Formation energy: theory against experiment

NiAs-type CoS: calculated: DFT-LDA -0.564 eV/atom; HSE06 hybrid DFT -0.255 eV/atom; r2SCAN meta-GGA -0.371 eV/atom | lab: -19.3 kcal/mol, or -0.418 eV/atom (formation enthalpy, 298 K)
C15 YAl2: calculated: r2SCAN meta-GGA -0.581 eV/atom; HSE06 hybrid DFT -0.596 eV/atom; DFT (PBE) -0.541 eV/atom | lab: -160 kJ/mol, or -0.554 eV per atom (formation enthalpy, at 298 K, by high-temperature Calvet calorimetry)
rock-salt ScS (Fm-3m): calculated: DFT-LDA -2.237 eV/atom; DFT (PBEsol) -2.009 eV/atom; DFT (PBE) -1.889 eV/atom | lab: -413 kJ/mol, or -2.14 eV/atom (formation enthalpy, powder, 298 K, mass-loss Knudsen effusion)
beta-Na2S2: calculated: r2SCAN meta-GGA -1.007 eV/atom; HSE06 hybrid DFT -0.924 eV/atom; DFT (PBEsol) -0.842 eV/atom | lab: -398 kJ/mol, or -1.03 eV/atom (formation enthalpy, powder, 298.15 K, experimental value quoted from the National Bureau of Standards tables)
LaPd (Cmcm): calculated: DFT (PBE) -0.819 eV/atom; DFT (PBEsol) -0.771 eV/atom; PET-OMat-S (machine-learned potential) -0.824 eV/atom | lab: -150 kJ/mol, or -0.79 eV/atom (formation enthalpy, 298 K, high temperature calorimetry)
PbFCl-type CaHCl (P4/nmm): calculated: HSE06 hybrid DFT -1.616 eV/atom; r2SCAN meta-GGA -1.748 eV/atom; rev-vdW-DF2 -1.685 eV/atom | lab: -504.2 kJ/mol, or -1.742 eV per atom (formation enthalpy, at 298 K)
RbBr3 (Pnma): calculated: r2SCAN meta-GGA -1.065 eV/atom; r2SCAN+rVV10 -1.064 eV/atom | lab: -100 kcal/mol, or -1.084 eV/atom (formation enthalpy, 298 K)
D022 TaAl3 (I4/mmm): calculated: PBE0 -0.437 eV/atom; DFT (PBE) -0.319 eV/atom; DFT (PBEsol) -0.322 eV/atom | lab: -95.3 kJ/mol, or -0.247 eV/atom (formation enthalpy, 298 K, Knudsen effusion mass spectrometry)
Ag2CO3 (P21/m): calculated: r2SCAN meta-GGA -0.85 eV/atom; r2SCAN+D4 -0.87 eV/atom; DFT (PBEsol) -0.784 eV/atom | lab: -506.14 kJ/mol, or -0.8743 eV/atom (formation enthalpy, 298 K); -505.8 kJ/mol, or -0.8737 eV/atom (formation enthalpy, powder, 298 K, standard thermochemical value); -119.5 kcal/mol, or -0.8637 eV/atom (formation enthalpy, 298 K)
FeO (Fm-3m): calculated: r2SCAN meta-GGA -1.259 eV/atom; rev-vdW-DF2 -1.006 eV/atom; DFT (PBEsol) -0.891 eV/atom | lab: -266 kJ/mol, or -1.38 eV/atom (formation enthalpy, NaCl type)
InI3 (P21/c): calculated: r2SCAN+rVV10 -0.581 eV/atom; r2SCAN meta-GGA -0.62 eV/atom | lab: -238 kJ/mol, or -0.6167 eV/atom (formation enthalpy, 298 K); -249.1 kJ/mol, or -0.6454 eV/atom (formation enthalpy, 298 K); -56.5 kcal/mol, or -0.613 eV/atom (formation enthalpy, 298 K)
KUO3 (Pm-3m): calculated: DFT (PBE) -2.896 eV/atom; DFT (PBEsol) -2.879 eV/atom; r2SCAN meta-GGA -3.201 eV/atom | lab: -1522.9 kJ/mol, or -3.1568 eV/atom (formation enthalpy, powder, 298.15 K, solution calorimetry)
TiF4 (Pnma): calculated: r2SCAN+rVV10 -3.647 eV/atom | lab: -1649 kJ/mol, or -3.418 eV/atom (formation enthalpy, 298 K, fluorine bomb calorimetry); -1649.3 kJ/mol, or -3.4188 eV/atom (formation enthalpy, 298.15 K); -1650.1 kJ/mol, or -3.4204 eV/atom (formation enthalpy, 298 K)
(NH4)2ReCl6 (Fm-3m): calculated: r2SCAN+rVV10 -0.814 eV/atom | lab: -1056 kJ/mol, or -0.6438 eV/atom (formation enthalpy); -1036 kJ/mol, or -0.6316 eV/atom (formation enthalpy)
ScRh3 (Pm-3m): calculated: DFT (PBEsol) -0.595 eV/atom; DFT (PBE) -0.6 eV/atom; HSE06 hybrid DFT -0.757 eV/atom | lab: -206.8 kJ/mol, or -0.5358 eV/atom (formation enthalpy, powder, direct synthesis calorimetry); -207 kJ/mol, or -0.536 eV per atom (formation enthalpy, by direct synthesis calorimetry)
alpha-Na2S2: calculated: DFT (PBEsol) -0.843 eV/atom; DFT (PBE) -0.844 eV/atom; r2SCAN meta-GGA -1.022 eV/atom | lab: -397.06 kJ/mol, or -1.0288 eV/atom (formation enthalpy, β, single crystal, 298.15 K)